DFT results

HSE06 gives normal spinel manganese gallate a calculated bandgap energy of 3.2 eV.

HISS gives PuIn₂ in P6/mmm (remark: not the ground state) a calculated bandgap energy of 0.0 eV.

HSE06 predicts that EuGdCuO₄ in I4mm has a calculated bandgap energy of 2.5 eV.

HSE06 predicts that RaAl(BO₃)F₂ in P6₃/m has a calculated bandgap energy of 7.7 eV.

LDA gives HfSn₂ in Cmcm a calculated bandgap energy of 0.0 eV.

HSE06 gives 1T-palladium diselenide ([0001] axis strained uniaxially by +2%) a calculated bandgap energy of 0.0 eV. As measured, unstrained PdSe2 (layered pentagonal, Pbca) has a band gap of 0.49 eV (300 K, photoconductor spectral response).

HSE12 predicts that Na₄SnSe₄ in P4̄2₁c has a calculated bandgap energy of 2.8 eV. When Na4SnSe4 (tetragonal) is measured, the band gap is 2.17 eV (single crystal).

LDA predicts that KLaSSe in R3m has a calculated bandgap energy of 2.2 eV.